DFT results

compound  space group  system  theory  average volume per atom [Å³/atom]  observed
RuCu₃Al₄  Cmmm  -  HSE06  13.2  -
MnFe₂CoB₄  Pm  -  r²SCAN  8.1  -
SrAg₂Se₂  P3̄m1  -  GGA-PBEsol  23.7  -
LaZnAl₃  I4̄m2  -  LDA  19.7  -
HfTiSi₂  Pmn2₁  -  r²SCAN  15.8  -
NpPuO₄  R3̄m  -  r²SCAN  13.2  -
PdGa₂  Fm3̄m  -  r²SCAN  17.3  -
CsGaSe3  Cc  -  r²SCAN  34.2  CsGaSe3 (P21/c): volume = 32.34 Å³/atom (diffraction)
VNi₄Cu₃  I4/mmm  -  r²SCAN  11.1  -
RhPdAg₄  Pmmm  -  GGA-PBEsol  15.7  -
Ti4MoOs3  Im-3m  -  r²SCAN  14.8  -
Ba₄MgSn₁₁O₁₆  Pm  -  r²SCANh  19.5  -
HfTaNbWSi₂  Ama2  -  r²SCAN  16.2  -
Rb₂Al₂BiAsH₂  Pm  -2.4% uniaxial strain along [010]  r²SCAN  25.7  -
TiMo₃  Fm3̄m  -  r²SCAN  15.6  -
V₄FeGe₃  I4/mcm  -  r²SCAN  13.8  -
iron thiochromite (FeCr₂S₄)  C2/m  -  CHGNet 0.3.0 (machine-learned potential)  13.6  FeCr2S4 (Fd-3m): volume = 17.83 Å³/atom (diffraction)
MgNiGa  Imma  -  r²SCAN  14.4  -
C40 tantalum digermanide  -  -  MACE-MPA-0 (machine-learned potential)  16.2  volume = 15.79 Å³/atom (diffraction)
ZrSe2Cl2  C2/m  -  r²SCAN+rVV10  24.8  -
YRuAl  P6̄m2  -  vdW-DF2  21.3  -
Ba₃SrPBr₅  Imm2  -  r²SCAN  38.1  -
L12 TaRh3  Pm-3m  -2.4% uniaxial strain along [001]  r²SCAN+rVV10  14.3  unstrained TaRh3 (Pm-3m): volume = 14.38 Å³/atom (diffraction)
Sr₃RhO₆  C2/m  -  r²SCAN  14.7  -
CeNi₂Al₃  P6/mmm  -  r²SCAN  16.2  -
HgP2  P63/mmc  +3% biaxial strain in the (0001) plane  r²SCAN+D3(BJ)  23.3  -
B₁₈O₂₁N₄  R32  -  HSE06  43.0  -
MgHg3Te4  P-43m  -  SG4  34.2  -
Rb₂MoI₄Br₂  I4/mmm  -  LDA  33.7  -
C₄H₁₂Br₄CuN₂  C2/c  -  r²SCAN+rVV10  12.4  -
GeIr2O6  Pnma  no spin  r²SCAN  10.5  -
InSbS3  Cmc21  -  LDA  22.6  -